D023 Cu3Zn (I4/mmm, no. 139) by DFT (r2SCAN) => average Cu Bader charge -0.08 e, average Zn Bader charge 0.24 e
tetragonal Ca5GaAl2 (I4/mcm, no. 140) by DFT (r2SCAN) => average Ca Bader charge 1.27 e, average Ga Bader charge -2.68 e, average Al Bader charge -1.84 e
orthorhombic Fe15Ge (Cmmm, no. 65) by DFT (r2SCAN) => maximum ρλ over the transport axes 15.1 ×10⁻¹⁶ Ω m², current spin polarization 50 %
hexagonal silver aluminate (P63/mmc, no. 194), -0.75% (11-20) biaxial strain by DFT (PBEsol) => theoretical VBM–CBM gap 1.6 eV [expt.: AgAlO2 (Pna21): optical gap 2.95 eV (at an unstated temperature, on a powder)]
Sr3Ag2Zn2P4 (P-3m1), neutral Ag vacancy, 33-atom cell, from the pure elements by optPBE-vdW (remark: doubtful: it includes the strain energy of another functional's geometry) => energy of formation 0.0 eV
chalcopyrite copper aluminum diselenide(110) surface by DFT (r2SCAN) => surface ionization potential (IP) 5.5 eV
tetragonal Pd5Au2Ga (I4/mmm, no. 139) by DFT (r2SCAN) => Pd 4d partial density of states at the Fermi level per eV per Pd atom 0.92, Au 5d partial density of states at the Fermi level per eV per Au atom 0.23, Ga 4s partial density of states at the Fermi level per eV per Ga atom 0.13, Ga 4p partial density of states at the Fermi level per eV per Ga atom 0.13
tetragonal Ba(OH)Br·2H2O (P4/nmm, no. 129) by r2SCAN+rVV10 and r2SCAN => α_e 3.33, polaron binding energy E_pol (electron) 151 meV, electron polaron effective mass 1.5 mₑ, average ħω_LO 44 meV
α-neodymium metaborate, Cl on the O site (Cl_O), Wyckoff position 8f (0.2, 0.41, 0.5) by hybrid DFT (HSE06) (remark: 4f levels left out) => E(+/-) - E_VBM 4.92 eV, E_CBM - E(+/-) 2.47 eV
VNi2Ga on InGaP2(001) by r2SCAN with HSE06 band edges (remark: this method failed its lab check) => φ_Bn 0.54 eV, φ_Bp 1.20 eV
trigonal rubidium tellurite (P321, no. 150), (0001) biaxial strain, ε_∥ = +1.5%, ε_⊥ = 0 by DFT (PBEsol) => lowest Γ-point phonon frequency excluding acoustic modes (imaginary reported as negative) 53.91 cm-1
Ca2ZrO4 (Pbam), Co on Zr's site by r2SCAN with HSE06 band edges (remark: further charges may be stable) => E(+/0) - E_VBM 1.21 eV, E_CBM - E(+/0) 4.26 eV, E(0/-) - E_VBM 1.86 eV, E_CBM - E(0/-) 3.60 eV, E(-/2-) - E_VBM 3.12 eV, E_CBM - E(-/2-) 2.35 eV
Zr2Ir3Ga (P63/mmc) by DFT (r2SCAN) => Zr 4d partial density of states at the Fermi level per eV per Zr atom 0.82, Ir 5d partial density of states at the Fermi level per eV per Ir atom 0.46, Ga 4s partial density of states at the Fermi level per eV per Ga atom 0.049, Ga 4p partial density of states at the Fermi level per eV per Ga atom 0.48
MgBeSiS4 (I-4) by r2SCAN+rVV10 => theoretical VBM–CBM gap 3.6 eV
monoclinic Na2TlGdI6 (C2, no. 5) by r2SCAN+rVV10 => valence band edge splitting ΔE_v between spin channels 0.03 eV, E_CBM(opposite spin) − E_CBM 0.82 eV
C17H12N2O4 (P-1) by r2SCAN+rVV10 => electron occupation of the 2p subshell per carbon atom 2.7, mean energy of the filled carbon 2p states measured from the valence band edge -4.85 eV, electron occupation of the 1s subshell per hydrogen atom 0.7, mean energy of the filled hydrogen 1s states measured from the valence band edge -5.46 eV, electron occupation of the 2p subshell per oxygen atom 4.4, mean energy of the filled oxygen 2p states measured from the valence band edge -4.20 eV